Formula & Symmetry & Case & Theory & Remark & Result & measured \\
\hline
YRh₄Ge₂ & P4₂/mnm & - & DFT (r2SCAN) & - & lattice parameter a 7.660 angstrom; unit-cell parameter c 3.847 angstrom & - \\
ZnPtSeO₆ & P3̄1c & - & r2SCAN+rVV10 & - & incompressibility 166 GPa & - \\
K2CuC2O6 & Fdd2 & - & DFT (r2SCAN) & - & average volume per atom 14 Å3/atom & volume 14.11 Å³/atom (diffraction) \\
SbTe & Imm2 & 121Sb Mössbauer spectrum & r2SCAN+rVV10 & - & Sb isomer shift relative to InSb -4.07 mm/s; Sb quadrupole coupling constant 6.26 mm/s; zz component of the Sb electric-field-gradient tensor in its principal axis system -14.3 ×10²¹ V/m² & - \\
Ba₃Sb₄ & Fdd2 & - & r2SCAN+rVV10 & - & mean net atomic charge of Ba from Bader analysis 1.30 e; mean net atomic charge of Sb from Bader analysis -0.98 e & - \\
BaMnS₃ & C2/c & - & DFT (r2SCAN) & - & magnetization M 0.0 Bohr magnetons per atom & - \\
KAgPuCl₆ & P3̄1c & - & r2SCAN+U & - & distance to the convex hull 9 meV atom⁻¹; mass per unit volume 3.53 g/cm^3 & - \\
amorphous HfSiO4 on monolayer WSe2 & - & - & r2SCAN with hybrid band edges & a learned potential made the glass; this method failed its lab check & band offset CBM(HfSiO₄) − CBM(WSe₂) 1.395 eV; band offset VBM(WSe₂) − VBM(HfSiO₄) 4.403 eV & - \\
Ag2ZnGeS4 & Pmn21 & (010) surface & r2SCAN+rVV10 & - & specific surface energy 0.4 J/m^2 & - \\
HfZr3W8 & R3m & - & DFT (r2SCAN) & - & Hf 5d projected DOS at the Fermi level (states/eV per Hf atom) 0.32; Zr 4d projected DOS at the Fermi level (states/eV per Zr atom) 0.33; W 5d projected DOS at the Fermi level (states/eV per W atom) 0.35 & - \\
KZrF₅ & Immm & - & SG4 & - & enthalpy of formation -3.5 eV per atom & - \\
HgIn4As4O & R3m & - & HISS & - & calculated Eg (direct) 0.171 eV & - \\
ScTiN & P6̄m2 & constrained to the ScZrN lattice & HSE12s & - & electronic density of states near the Fermi level (within about 0.2 eV) 0.365 states/eV per atom & - \\
TiWB & Cmcm & - & DFT (r2SCAN) & - & L* 77; CIELAB a* (+ red, − green) 1; CIELAB b* 0.00; chroma C* 1 & - \\
TiPd₃ & P6₃/mmc & - & DFT (r2SCAN) & - & D(EF) 0.46 per eV per atom & - \\
K₃P & P6₃/mmc & ε_biax = +3.6% in the (0001) plane, all other strains zero & DFT (PBEsol) & - & calculated energy band gap 0.2 eV & - \\
9R-BaSiO₃ & - & F replacing O, Wyckoff site 18h, x = 0.14, y = 0.86, z = 0.56, growth conditions giving the lowest defect formation energy & r2SCAN with HSE06 band edges & further charges may be stable & formation energy with the Fermi level at midgap -0.24 eV & - \\
Ca2Nb2O7 & Cmcm & (010) surface & DFT (r2SCAN) & perhaps lowered by a distortion & specific surface energy 0.8 J/m^2 & - \\
HfGe₂ & P6₂22 & - & DFT (r2SCAN) & - & interband ε2 at 0.5 eV 58; interband ε2 at 0.75 eV 29; interband ε2 at 1 eV 32; interband ε2 at 1.25 eV 33; interband ε2 at 1.5 eV 32; interband ε2 at 2 eV 31 & - \\
CsK2Au3Bi2 & R-3m & - & LAK & - & harmonic average of the effective mass of holes over crystal directions 0.299 m_0 & - \\
CaAg(SeO₃)₂ & C2/c & - & DFT (r2SCAN) & - & distance to the convex hull 64 meV atom⁻¹; cohesion energy 3.98 eV per atom; mass per unit volume 4.39 g/cm^3 & - \\
CdTe & - & complex of Cl replacing Te and Cl replacing Te & hybrid DFT (HSE06) & - & net spin moment at charge +2 0 Bohr magnetons & - \\
CuSnIrS₄ & Imma & - & HSE06 + spin-orbit coupling & - & undoped Seebeck coefficient at 900 K in the density-of-states scattering model -844 uV/K & - \\
EuHfSi2O7 & C2 & - & DFT (r2SCAN) & - & Eu magnetic moment 6.67 Bohr magnetons & - \\